First-principles data

Crystal	Symmetry	experimental value	Method	Result
SbTeI	C2/m	formation enthalpy = -55.9 kJ/mol, or -0.193 eV per atom (at 298 K, by electromotive force measurements)	vdW-DF-cx	ΔEf -0.22 eV per atom
monoclinic copper neptunium bromide CuNpBr6	#5	-	r2SCAN+rVV10	spacing between the uppermost valence band and the next one of like spin 0.00 eV